Calculated properties

InSiSe3 [P-31m] (at 300 K) was studied in r2SCAN+rVV10, where its grain-interior phonon thermal conductivity parallel to a at 100 nm grain size equals 2.7 W m-1 K-1, its lattice contribution to the thermal conductivity along b within one grain of size 100 nm equals 2.7 W m-1 K-1 and its phonon thermal conductivity in the c direction inside one 100 nm grain equals 0.69 W m-1 K-1.
Holes in the valence band of AsCuGeS [R3m] was studied in HSE06 + SOC, where its Seebeck coefficient S at T = 300 K and doping concentration 1e+18 cm⁻³ equals 485 μV/K, its Seebeck coefficient S at T = 300 K and doping concentration 1e+19 cm⁻³ equals 288 μV/K, its Seebeck coefficient S at T = 300 K and doping concentration 1e+20 cm⁻³ equals 117 μV/K and its Seebeck coefficient S at T = 300 K and doping concentration 1e+21 cm⁻³ equals 31 μV/K.
Sc3NiZn8 [R3m] was studied in r²SCAN, where its spectral reflectance R(λ) at 450 nm equals 55 %, its spectral reflectance R(λ) at 550 nm equals 55 %, its spectral reflectance R(λ) at 633 nm equals 62 % and its spectral reflectance R(λ) at 650 nm equals 63 %.
Ca5N6Ti2 [C2/c] was studied in r²SCAN, where its density of states effective mass for electrons equals 0.91 m_0, its electron effective density of states (Nc) at 300 K equals 2.2e+19 cm⁻³, its splitting between the lowest and second-lowest conduction bands equals 0.06 eV, its hole effective mass mh* equals 3.3 m_0, its hole density-of-states effective mass equals 6.1 m_0 and its VB effective density of states at 300 K equals 3.8e+20 cm⁻³.
Within HSE06+D3(BJ), a neutral Bi interstitial in ikunolite (Bi4S3) [R-3m] (28-atom cell, Bi-rich) (remark: doubtful: it includes the strain energy of another functional's geometry) is found to have an E_f of 1.2 eV.
Ga3Mg2Pd4 [C2/m] was studied in r²SCAN, where its elastic stiffness C11 equals 175 GPa, its elastic stiffness C12 equals 86.2 GPa, its elastic stiffness C13 equals 59.8 GPa, its elastic stiffness C22 equals 197 GPa, its elastic stiffness C23 equals 83.4 GPa and its elastic stiffness C33 equals 158 GPa.
Br2Cl4KNaTe [C2] was studied in LDA, where its ε∞ (isotropic average) equals 3.256 and its long-wavelength refractive index n∞ averaged over polarisation directions equals 1.804.
Within r²SCAN, crystalline TaN on amorphous Al2O3 with 7 O/nm² between them (remark: a learned potential made the glass; this method failed its lab check) is found to have an effective work function of 5.960 eV.
As2CaMg2 [P-3m1] was studied in HSE06, where its average volume per atom equals 23 Å³ per atom. Measurements on it find a volume of 23.26 Å³/atom (diffraction).
Within r²SCAN, AuPt2Zn5 [I4/mmm] is found to have a density of states at the Fermi level with spin-orbit coupling of 0.30 per eV per atom.
Ag4La3Ni2 [C2/m] was studied in r²SCAN, where its optical absorption per unit volume of a small spherical particle in water between 400 and 700 nm equals 21 μm²/μm³ and its optical absorption per unit volume of a small spherical particle in water between 700 and 1350 nm equals 5.7 μm²/μm³.
CSe2 [I-42d] was studied in HSE06 with spin-orbit coupling, where its offset of the lowest direct bandgap above the fundamental bandgap (HSE06 hybrid functional with spin–orbit interaction) equals 0.63 eV and its HSE06 band gap reduction due to spin-orbit coupling equals 0.03 eV.
Within r²SCAN, ordered Sr0.5Ca1.5NI [P3m1] is found to have a dNN(Ca–N) of 2.52 Å, a dNN(Sr–N) of 2.60 Å and a dNN(Ca–I) of 3.29 Å.
CsO2Sc [I-42d] was studied in r²SCAN, where its principal EFG component Vzz at the Cs site equals 5.03 ×10²¹ V/m², its η of the EFG at Cs equals 0.00, its absolute value of eQV_zz/h at the cesium nucleus equals 0.417 MHz, its position of the highest-frequency peak in the cesium NQR spectrum equals 0.089 MHz, its principal EFG component Vzz at the Sc site equals 1.44 ×10²¹ V/m² and its η of the EFG at Sc equals 0.00.
RaSr2P2 [P-3m1] was studied in r2SCAN+rVV10, where its m* of holes parallel to the (001) plane equals 1.2 m_0 and its hole effective mass along c equals 2.3 m_0.
Bi5In10Nb3Ni15Zr12 [C2] was studied in revTPSS, where its net magnetization equals 0.0 μ_B/atom.
Within HSEsol, Al2Pt5Y [I4/mmm] is found to have a computed band gap of 0.0 eV.
α-zinc diphosphide was studied in r²SCAN, where its average volume per atom equals 20 Å³ per atom. Experimentally, it has a volume of 19.99 Å³/atom (diffraction).
Within r²SCAN, Ca4Sr11 [P4_2/mnm] is found to have an average volume per atom of 54 Å³ per atom.
La2MgIr2Al [Ibam] was studied in r²SCAN, where its product of resistivity and electron mean free path along the least favourable axis equals 52.3 ×10⁻¹⁶ Ω m².
Within r²SCAN, the (001) surface of RbH2I3O9 [P1] (ending in IO (out of IO2) over H (out of HI) and O, from the bulk band edges) is found to have a CBM depth below vacuum of 2.3 eV.
Within r²SCAN, Ca2Ga3Pd4Si [P-4m2] is found to have an average Ca Bader charge of 1.44 e, an average Pd Bader charge of -0.94 e, an average Ga Bader charge of 0.23 e and an average Si Bader charge of 0.18 e.
Al5InP4Sb2 [P3m1] was studied in rMS-RPBEl, where its DOS within ~0.4 eV of EF equals 0.089 states/eV per atom.
Within HSE06, Cu2O2Ra [I4_1/amd] is found to have a computed band gap of 2.6 eV.
Within GGA-PBEsol, Mn_Ta in PdTa [P4/nmm] (1-in-16 replacement) is found to have a DOS within ~0.4 eV of EF of 0.558 states/eV per atom, a spin polarization around the Fermi energy of 9.09 %, a total spin moment ms of the cell of 4.361 μB and a largest local spin magnetic moment μ_spin of 3.601 μB.
Rh3S8 [R-3] was studied in r²SCAN, where its shear modulus of elasticity equals 64.4 GPa, its E equals 161 GPa, its Poisson's ratio (μ) equals 0.25, its density ρ equals 5.11 g/cm3, its incompressibility K equals 108 GPa and its universal anisotropy index A^U equals 0.39.
Within r²SCAN, Heusler NbCo2Al [Fm-3m] (-0.5% uniaxial strain along [001]) is found to have a net magnetization of 0.5 μ_B/atom. Experimentally, unstrained NbCo2Al (L2_1, Fm-3m) has a saturation moment per atom of 0.338 μB.
Within r2SCAN+rVV10 with HSE06 band edges, the CaTi2O4(001)/Y2Si2O7(010) interface (remark: this method failed a lab check: a barrier's change between two metals on one substrate) is found to have a Schottky barrier Φn of 1.40 eV and a Schottky barrier Φp of 5.21 eV.
Within r2SCAN+rVV10, IrS4 [P21/c] (at 600 K) is found to have a median mean free path of heat-carrying phonons of 51 nm, a median speed of heat-carrying phonons of 2.9 km/s and a κ-weighted median phonon relaxation time of 17 ps.
Within PET-OMat-S (machine-learned potential), In2H2I3Br [Fmm2] (remark: without LO-TO splitting) is found to have a highest optical phonon frequency at Γ of 1352 cm⁻¹.
AgAl5 [Pmmm] was studied in mBEEF, where its computed band gap equals 0.0 eV.
Within PET-MAD-S 1.6+D3(BJ) (machine-learned potential), BaHgRbSb [F-43m] is found to have a min. optical phonon freq. at Γ (imag. as negative) of 42.02 cm⁻¹.